Task: estimate the HSE06+D3 result for In$_{3}$GaTe$_{4}$ (#156).
Answer: calculated bandgap 0.64 eV

Q: What does HSE06 hybrid DFT give for Cs$_{3}$YF$_{6}$ (#139)?
A: The calculated bandgap is 7.22 eV.

Task: estimate the HSE06 hybrid DFT result for GeAs (C2/m).
Answer: calculated bandgap 1.26 eV
Measurements on GeAs (C2/m) find a band gap of 0.8 eV (monoclinic layered, single crystal, 77 K, scanning tunnelling spectroscopy).

Task: estimate the HSE06 hybrid DFT result for KAlTe$_{2}$ (#140).
Answer: calculated bandgap 2.44 eV

Task: estimate the r2SCAN meta-GGA result for NiMn$_{2}$F$_{6}$ (#136).
Answer: calculated bandgap 2.40 eV

Q: What does revTPSS give for rocksalt lead telluride (#225)?
A: The calculated bandgap is 0.82 eV.
In the lab, it shows a band gap of 0.3 eV (rock-salt).

Task: estimate the HSE06 hybrid DFT result for ZnAl2Te4 (I-4).
Answer: calculated bandgap 2.52 eV

Q: What does DFT (PBEsol) give for YScIn$_{2}$N$_{4}$ (#119)?
A: The calculated bandgap is 1.18 eV.

Q: What does DFT (PBE) give for beta-cristobalite-type germanium dioxide (#122)?
A: The calculated bandgap is 3.61 eV.
In the lab, GeO2 (rutile, P42/mnm) shows a band gap of 4.68 eV (10 K, optical absorption).

Task: estimate the HSE06@PBE result for LaYAl2O6 (R32) (-1% biaxial strain in the (0001) plane).
Answer: calculated bandgap 6.58 eV

Q: What does r2SCANh give for Cu3PS4 (P-43m)?
A: The calculated bandgap is 1.70 eV.

Q: What does DFT (PBEsol) give for alpha-boron (biaxially strained by -3% in the (0001) plane)?
A: The calculated bandgap is 0.78 eV.
As measured, unstrained B (β, R-3m) has a band gap of 1.5 eV (300 K).